DFT results

crystal & space group & system & lab value & theory & remark & result \\
\hline
Si2NCl5 & P21/c & - & - & r2SCAN+rVV10 shifted to the HSE06 gap & - & direct absorption onset at α = 1 μm⁻¹ 7.17 eV; calculated onset energy in excess of the band gap E$_{g}$ 0.42 eV; direct absorption onset at α = 10 μm⁻¹ 7.44 eV; direct absorption coefficient at 589 nm 0.00 per μm; theoretical maximum power conversion efficiency of a 0.5 μm thick solar cell from direct absorption 0.0 % \\
Cu$_{3}$Ni & Cmmm & - & - & DFT (r2SCAN) & not an altermagnet & degree of spin polarisation of a current flowing in the best direction 0.00 %; maximal altermagnetic spin-splitting energy 0.00 eV; mean altermagnetic spin-splitting energy ⟨ΔE⟩ 0.000 eV \\
Rh(001) on an YF$_{3}$(111) (β-YF3 structure) substrate & - & - & - & r2SCAN+rVV10 & this method failed a lab check: a work of adhesion's change between two substrates & ideal work of separation 0.72 J/m^2; work of adhesion (limited to the metal's work of cohesion) 0.72 J/m^2; Young–Dupré contact angle 140 deg \\
VCu$_{3}$Te$_{2}$S$_{2}$ & Cmm2 & at 300 K & - & DFT (r2SCAN) & - & a-axis lattice thermal conductivity 8.5 W/m·K; phonon thermal conductivity along b 8.0 W/m·K; c-axis phonon thermal conductivity k$_{ph}$ 7.5 W/m·K \\
KTeOF3 & P42/n & - & - & DFT (r2SCAN) & - & conduction-band effective mass parallel to the ab plane 1.3 mₑ; m$_{e}$*[001] 1.3 mₑ \\
LuMg$_{4}$La$_{3}$ & P4/mmm & - & - & hybrid DFT (HSE06) & - & calculated energy band gap 0.0 eV \\
SrCu2O3 & Cmmm & - & - & DFT (r2SCAN) & - & EFG tensor eigenvalue V$_{zz}$ for Sr -4.66 ×10²¹ V/m²; η of the EFG at Sr 0.00; modulus of the strontium nuclear quadrupole coupling e²Qq/h 34.4 MHz; highest Sr NQR frequency 5.73 MHz; EFG tensor eigenvalue V$_{zz}$ for Cu 2.54 ×10²¹ V/m²; η of the EFG at Cu 0.59 \\
orthorhombic Na$_2$PuF$_6$ & Immm, #71 & - & - & r2SCAN+U & - & ΔH$_{f}$ -3.5 eV atom⁻¹ \\
Ti$_{2}$VSe$_{6}$ & R$\bar{3}$ & on the lattice of SnTi2Se6 & - & HSE06+D3(BJ) & - & net spin moment 0.1 Bohr magnetons per atom \\
argon & Pm$\bar{3}$n & at 3 GPa & Ar (Fm-3m) at ambient pressure: band gap = 14.2 eV (exciton series limit in absorption and reflection) & vdW-DF2 & - & calculated minimum vertical band gap 8.351 eV \\
CoGdC & P4$_{2}$/mmc & - & - & DFT (r2SCAN) & metallic, and in good metals electrons carry most of the heat & ratio of bulk to shear moduli (K/G) 2.35; longitudinal elastic wave velocity (v$_{l}$) 5.02 km/s; transverse sound velocity 2.61 km/s; mean sound velocity v$_{m}$ 2.92 km/s; Θ$_{D}$ 348 K; lower limit of lattice thermal conductivity 0.91 W/m·K \\
GaHfS & P4/nmm & - & - & DFT (r2SCAN) & - & lightness in the CIE L*a*b* color space 70; a* value -2; colour coordinate b* 7; C* value in CIELAB color space 7 \\
Au$_{4}$Pd$_{2}$Y & I4/mmm & - & - & DFT (r2SCAN) & - & imaginary part of the interband dielectric function at 3 eV 9.2; imaginary part of the interband dielectric function at 5 eV 6.1 \\
InPtY$_{2}$ & P4/mmm & - & - & DFT (r2SCAN) & metallic, and in good metals electrons carry most of the heat & ratio of bulk to shear moduli (K/G) 2.55; longitudinal elastic wave velocity (v$_{l}$) 3.79 km/s; transverse sound velocity 1.92 km/s; mean sound velocity v$_{m}$ 2.16 km/s; Θ$_{D}$ 222 K; lower limit of lattice thermal conductivity 0.51 W/m·K \\
copper(II) hexafluorozirconate & I4/m & - & - & r2SCAN+D3(BJ) & - & calculated energy band gap 0.8 eV \\
Co$_{8}$ZrMg$_{3}$ & P3m1 & - & - & DFT (r2SCAN) & - & NN Co–Co separation 2.37 Å; Mg–Co nearest-neighbor distance 2.77 Å; Zr–Co nearest-neighbor distance 2.83 Å \\
ordered Mg$_{0.5}$Cd$_{0.5}$O & R$\bar{3}$m & O vacancy (V$_\text{O}$) & - & r2SCAN with HSE06 band edges & further charges may be stable & 0–0 transition energy for hole capture starting from charge state +1 2.07 eV; E$_{rel}$ (h⁺ capture at q = +1) 0.70 eV; mean phonon energy E$_{ph}$ for capture of a hole by the +1 charge state 46 meV; S (Huang–Rhys, lower bound) for h⁺ capture at q = +1 15.0; classical barrier ΔE$_{b}$ for non-radiative hole capture in the +1 charge state 0.68 eV; PL peak position for radiative hole capture by the +1 charge state 1.38 eV \\
As2Te3 & P21/c & temperature: 300, bands: hse06, carriers: holes, doping: 19 & - & strained cells' levels (r2SCAN, without spin-orbit coupling) & - & deformation potential constant for holes 2.6 eV \\
hexagonal Mg(0001)/fcc Cu(111) junction & - & - & - & r2SCAN+rVV10 & - & ideal work of separation 2.38 J/m^2; smallest cross-interface atomic separation 2.47 Å; contact potential V$_{c}$ -1.02 eV \\
NiVSe3 & Ama2 & - & - & r2SCAN+rVV10 & - & ΔH$_{f}$ -0.5 eV atom⁻¹ \\
Cu$_{3}$Cs$_{4}$F$_{10}$ & C2 & at 300 K & - & DFT (r2SCAN) & - & lattice thermal conductivity along the a axis within a single 100 nm grain 0.65 W/m·K; lattice thermal conductivity κ$_{L}$ of an individual 100 nm crystallite along the b axis 0.68 W/m·K; κ$_{L}$ along c in a single 100 nm grain 0.57 W/m·K \\
PdNi$_{7}$Si$_{8}$ & P$\bar{1}$ & (010)-oriented surface, Ni termination above Si, Si, Ni, Si and Ni and, on the other side, Si termination above Pd & - & DFT (r2SCAN) & - & mean surface energy γ 1.81 J/m^2; mean tensile surface stress τ (in-plane average) 2.7 N/m \\
Pd$_{3}$Ru & Pm$\bar{3}$m & - & - & DFT (r2SCAN) & - & minimum optical phonon frequency ω$_{min}$ at the Γ point (imaginary modes negative) 155.5 cm⁻¹; electron-phonon mass enhancement parameter λ 0.387; mean free path of electrons at 300 K 6.131 nm \\
AgPd$_{3}$Hf$_{8}$ & P4/mmm & - & - & DFT (r2SCAN) & - & real part of the dielectric function at 633 nm 0.62; imaginary part of the dielectric constant at a wavelength of 633 nm 26 \\
RhMoNb$_{6}$ & I4/mmm & - & - & DFT (r2SCAN) & - & EFG tensor eigenvalue V$_{zz}$ for Mo -11.7 ×10²¹ V/m²; η of the EFG at Mo 0.00; modulus of the molybdenum nuclear quadrupole coupling e²Qq/h 6.23 MHz; highest Mo NQR frequency 1.87 MHz; EFG tensor eigenvalue V$_{zz}$ for Rh 1.64 ×10²¹ V/m²; η of the EFG at Rh 0.00 \\
SmCuSb2 & P4/nmm & - & - & DFT (r2SCAN) & - & TCR at 300 K 0.35 % per K; ρ(77 K) 4.2 micro-ohm cm; 8 nm wire resistivity at 300 K along the best of three axes 36 micro-ohm cm; current-weighted carrier mean free path ℓ (300 K) 9.5 nm; Drude momentum relaxation time at 300 K 8.9 fs; electronic thermal conductivity from the Wiedemann–Franz law at 300 K 34 W/m·K \\
SrGe3S4 & Pm & - & - & r2SCAN with spin–orbit coupling & The undoped crystal's own electrons and holes change the coefficient by 10 μV/K or more up to 10¹⁸ per cm³ at 900 K, and the second set's often at heavier doping and lower temperature too. Those values hang on the gap, and on giving electrons and holes the same relaxation time. r2SCAN usually makes a gap too narrow. HSE06 gives these bands a gap of 1.19 eV & relaxation-time-normalized electrical conductivity of the undoped crystal at 600 K 0.00096 ×10¹⁸ per Ω m s; relaxation-time-normalized electrical conductivity of the undoped crystal at 900 K 0.031 ×10¹⁸ per Ω m s \\
ordered Mg$_{0.5}$Cd$_{0.5}$Te$_{0.75}$Se$_{0.25}$ & C2 & Mg vacancy (V$_\text{Mg}$) & - & hybrid DFT (HSE06) & further charges may be stable & charge-state transition level (2+/0) referenced to the VBM 0.50 eV; charge-state transition level (2+/0) under the CBM 1.83 eV; charge-state transition level (0/2−) referenced to the VBM 0.97 eV; charge-state transition level (0/2−) under the CBM 1.35 eV \\
arsenopyrite-type iridium pernitride & - & -2.4% uniaxial strain along [010] & - & SevenNet-l3i5 (machine-learned potential) & - & minimum optical phonon frequency ω$_{min}$ at the Γ point (imaginary modes negative) 114.6 cm⁻¹ \\
InMnPt$_{2}$ & Pmmn & - & - & DFT (r2SCAN) & - & mean net atomic charge of Pt from Bader analysis -0.93 e; mean net atomic charge of Mn from Bader analysis 1.00 e; mean net atomic charge of In from Bader analysis 0.86 e \\
Zr$_{2}$Sc$_{2}$N$_{3}$ & C2/m & - & - & isotropic Eliashberg theory in r2SCAN & - & T$_{c}$ (iso. Eliashberg, r2SCAN, incl. any SOC correction) 0.0 K \\
Co$_{6}$O$_{7}$ & R$\bar{3}$m & - & - & r2SCAN+U+rVV10 & - & shear modulus of elasticity 65 GPa; modulus of elasticity in tension 166 GPa \\